Compound  Space group  System  expt.  Theory  Atomic volume [Å³ per atom]
Ba₂MgS₂Cl₂  I4/mmm  -  -  DFT-PBEsol  26.9
SrNi₅  P6/mmm  -  -  DFT-r2SCAN  14.2
Mg₂CuSi  Amm2  -  -  DFT-r2SCAN  16.8
Tl₂PbGeS₄  P2₁/c  -  volume = 26.58 Å³/atom (diffraction)  r²SCAN+rVV10  26.3
KNa₂Cu₂AgP₂  C2/m  -  -  r²SCANh  20.7
C₁₂H₁₄I₆N₂  P1̄  -  volume = 16.00 Å³/atom (296 K, diffraction)  r²SCAN+rVV10  15.1
Rb₂Nd₂PaSe₆  C2/m  -  -  r²SCAN+rVV10  34.5
tantalum  Cmmm  no spin  Ta (P-421m): volume = 18.41 Å³/atom (diffraction)  DFT-r2SCAN  18.5
Y3Au2In  P4/mmm  -2% biaxial strain in the (100) plane  -  r²SCAN+SOC  23.7
NbZnGa  P4/nmm  -  -  r²SCAN+SOC  15.5
Mn6Co5Ir  Immm  -  -  DFT-r2SCAN  11.9
LuTaS₄  C2/c  +1.5% uniaxial strain along [001]  -  DFT-PBEsol  20.3
La₃PAs₂  Immm  -  -  DFT-r2SCAN  29.2
wurtzite cadmium sulphide  P6₃mc  +2% uniaxial strain along [0001]  unstrained CdS (P63mc): volume = 25.12 Å³/atom (diffraction)  PET-OMAD-S (machine-learned potential)  24.9
yttrium oxyfluoride  Pbca  -  YOF (R-3m): volume = 13.10 Å³/atom (diffraction)  DFT-r2SCAN  13.1
C₁₂H₁₂N₄O₃  P1̄  -  -  r²SCAN+rVV10  8.8
LiAgB₂S₄  I4̄  -  -  r²SCANh  15.4
FrAu₂CuSe₂  C2/m  +2% uniaxial strain along [010]  -  DFT-r2SCAN  32.5
Cu₂F₃  C2/c  -  -  DFT-r2SCAN  11.9
Magnéli phase V₉O₁₇  -  -0.75% biaxial strain in the (001) plane  unstrained V9O17 (P-1): volume = 9.96 Å³/atom (diffraction)  DFT-r2SCAN  9.8
YPtSi  Pnma  -  -  DFT-r2SCAN  18.6
ordered Nb₀.₇₅Ta₀.₂₅  Fm3̄m  -  -  DFT-HSE06  17.9
ReVB₂  Amm2  -  -  DFT-r2SCAN  9.4
Cr₅Ni₅Rh₂  C2/m  -  -  DFT-r2SCAN  12.1
C₁₁H₁₂N₂O₃S  P1̄  -  -  r²SCAN+rVV10  9.4
InNiSb  F4̄3m  -  -  HSEsol  19.2
Y₆Ag₂C  P2₁/c  -  -  DFT-r2SCAN  25.9
FrMnMo₂O₈  C2/m  -  -  r²SCAN+U  19.7
Sc₃Ru₃BP₂  P6̄2m  -  -  DFT-r2SCAN  14.1
Hg₃SSe₂  P3m1  at 8 GPa  -  PET-OMat-S (machine-learned potential)  25.9
platinum digermanide  Pnnm  -  volume = 17.39 Å³/atom (diffraction)  DFT-r2SCAN  17.7
ZnBeTe₂  P4̄m2  -  -  DFT-HSE06  25.6